First-principles data

Compound; Symmetry; Case; Functional; Remark; Result
α-Si3N4; -; S_N center, Wyckoff 6c, x = 0.0, y = 0.69, z = 0.04; DD-RSH-CAM; -; "(+1/-1) transition level above the valence band 5.24 eV; (+1/-1) transition level below the conduction band 2.06 eV; (-1/-2) double acceptor level above the valence band 5.68 eV; (-1/-2) double acceptor level below the conduction band 1.61 eV; (-2/-3) triple acceptor level above the valence band 5.91 eV; (-2/-3) triple acceptor level below the conduction band 1.39 eV"
trigonal Sb2Te (0001)/monoclinic In2Ge2O7 (010); -; -; r2SCAN+rVV10; this method failed a lab check: work of separation; ideal work of separation 0.62 J m⁻²
BaCaCoO4; P2_1/m, No. 11; -; r2SCAN+U; has imaginary modes; "softest phonon mode frequency (negative if unstable) -41 cm^-1; high-frequency edge of the phonon DOS 775 cm^-1; highest zone-centre LO frequency 772 cm^-1"
Si2Te; Cmcm; at 600 K; r2SCAN+rVV10; -; "median phonon group velocity (heat-carrying modes, minimum-κ direction) 1.1 km s⁻¹; median lifetime of phonons carrying heat along the worst-conducting direction 20 ps"
4H-SiC (000-1) with a Ru2Si overlayer; -; -; r2SCAN meta-GGA; -; interfacial energy σ 1.49 J m⁻²
K3(SeO4)F; I4/mcm, No. 140; -; r2SCAN meta-GGA; -; "K-projected ⟨ω_ph⟩ 126 cm^-1; Se-projected ⟨ω_ph⟩ 332 cm^-1; O-projected ⟨ω_ph⟩ 410 cm^-1; F-projected ⟨ω_ph⟩ 174 cm^-1"
NaGaCr2O8; C2/m, No. 12; -; r2SCAN meta-GGA; -; "mean on-site force constant Φ_ii of Na 41 N/m; mean on-site force constant Φ_ii of Ga 244 N/m; mean on-site force constant Φ_ii of Cr 1002 N/m; mean on-site force constant Φ_ii of O 282 N/m"
CaAu2Al5; Immm, No. 71; -; r2SCAN meta-GGA; -; "imaginary part of the interband dielectric function at 3 eV 21; imaginary part of the interband dielectric function at 5 eV 4.1"
SrCuGe2; R-3m; -; MACE-MPA-0 (machine-learned potential); -; "elastic stiffness coefficient c44 33.82 GPa; Poisson's ratio (Voigt–Reuss–Hill average) 0.315; polycrystalline longitudinal sound velocity 3.884 km s⁻¹; transverse sound velocity v_t of the polycrystalline aggregate 2.018 km s⁻¹; θ_D from elastic constants 241.7 K"
Mg2ZnO3; Pnma, No. 62; ion: Mn2+, site: Mg; a hybrid's calculation of manganese's light (HSE06 ΔSCF on r2SCAN+U's structure, scaled to measurement); -; E_em(Mn²⁺) 1.73 eV
La2Zn6Ge3; P-62m; neutral La vacancy, La-rich; r2SCAN meta-GGA; -; formation energy of the unrelaxed defect 3.82 eV
K2Zn2MnS4; C2/m, No. 12; -; r2SCAN meta-GGA; -; electron effective mass 2.20 m_0
LaAlN2; P21/c; -; HSEsol; -; total magnetic moment per atom 0.0 μB per atom
La6Ge2PS3; C2/m, No. 12; V_Ge^{×} center, Ge-rich regime; r2SCAN+rVV10; -; formation energy of the unrelaxed defect 2.52 eV
In2B2P3Sb; R3m; -; PET-MAD-S 1.6 (machine-learned potential); -; "isotropic shear modulus μ (Hill approximation) 42.47 GPa; Young's modulus (Voigt–Reuss–Hill average) 108.7 GPa; elastic stiffness coefficient c11 136.2 GPa; elastic stiffness coefficient c12 48.74 GPa; elastic stiffness coefficient c13 44.26 GPa; elastic stiffness coefficient c33 204.8 GPa"
K3TaI2Cl6; C2/m; -; r2SCAN+rVV10; -; cell volume per atom 34 Å^3/atom
LiZrRhPb; F-43m; on the lattice of LiZrRhSn; HSE06 hybrid DFT; -; computed band gap 1.7 eV
amorphous La2Si2O7; -; Yb on La's site, mean over sites; HSE06 hybrid DFT; "this method missed its lab check; a learned potential made the glass; only 2 of 6 sites gave a value"; "E_t − E_V, vertical transition +1 → 0 2.36 eV; vertical transition level (+1 → 0), depth below the conduction band minimum 3.56 eV"
FeCo2B; Pnma; -; r2SCAN meta-GGA; -; bulk modulus B 233 GPa
InAlP2 (001) with a Pd5B2 overlayer; -; -; r2SCAN meta-GGA; -; interfacial energy σ 0.60 J m⁻²
Y2MgBi; P4/mmm, No. 123; -; r2SCAN+rVV10; -; magnitude of m_s(Y) with SOC 0.29 μ_B
HoHg2; P6/mmm, No. 191; -; r2SCAN meta-GGA; -; "mean Bader charge on holmium atoms 1.57 e; mean Bader charge on mercury atoms -0.79 e"
α-CuInSe2; -; N_Se center; r2SCAN with HSE06 band edges; -; "unpaired-electron count n_unp at a net charge of 0 1; unpaired-electron count n_unp at a net charge of -1 0.00"
CaHfTi2O7; P-1, No. 2; -; r2SCAN with spin–orbit coupling; -; "spin splitting of the valence band 0.00 meV; valence-band linear Rashba/Dresselhaus spin-splitting coefficient 0.00 eV Å; SOC-induced conduction-band spin splitting 0.00 meV; linear spin-splitting coefficient of the conduction band 0.00 eV Å"
MnCu6Au5; Immm; -; r2SCAN meta-GGA; -; "Cu–Au nearest-neighbor distance 2.65 Å; Mn–Cu nearest-neighbor distance 2.70 Å"
K3GdGe3O8(OH)2; Pnma; -; r2SCAN meta-GGA; -; "O–H nearest-neighbor distance 1.00 Å; Ge–O nearest-neighbor distance 1.71 Å; Gd–O nearest-neighbor distance 2.24 Å; K–O nearest-neighbor distance 2.69 Å"
HfNi3; R-3m, No. 166; -; r2SCAN with spin–orbit coupling; The undoped crystal's own electrons and holes change the coefficient by 10 μV/K or more up to 10²¹ per cm³ at 300 K, up to 10²¹ at 600 K and up to 10²¹ at 900 K, and the second set's often at heavier doping and lower temperature too. Those values, of which some even have their sign reversed, hang on the overlap, and on giving electrons and holes the same relaxation time. HSE06 gives these bands no gap; "ratio of electrical conductivity to relaxation time at 300 K without doping 89 ×10¹⁸ per Ω m s; ratio of electrical conductivity to relaxation time at 600 K without doping 90 ×10¹⁸ per Ω m s; ratio of electrical conductivity to relaxation time at 900 K without doping 94 ×10¹⁸ per Ω m s"
La3YTi2O10; Pm, No. 6; -; HSE06 hybrid DFT; -; computed band gap 5.0 eV
Heusler TiCo2Si; -; (110) surface plane, 4.0 Å thick; PBEsol+SOC; -; electron work function 4.2 eV
K4PaO5; P-1, No. 2; -; r2SCAN shifted to the HSE06 gap; -; "computed blueshift of the absorption onset from the bandgap 0.04 eV; absorption threshold for vertical transitions at α = 10 μm⁻¹ 1.42 eV; α_direct at λ = 589 nm 1.6 per μm; photovoltaic efficiency limit of a 0.5 μm film from direct optical transitions 29.0 %"
zinc blende MgSe; -; Sc_Mg center, in the growth regime where the defect forms most readily; r2SCAN+rVV10 with HSE06 band edges; further charges may be stable; midgap formation energy 0.09 eV
Ta3NbAu; P-1; -; r2SCAN meta-GGA; -; "mean Bader atomic volume of tantalum 17.1 Å³; mean Bader atomic volume of niobium 16.0 Å³; mean Bader atomic volume of gold 21.6 Å³"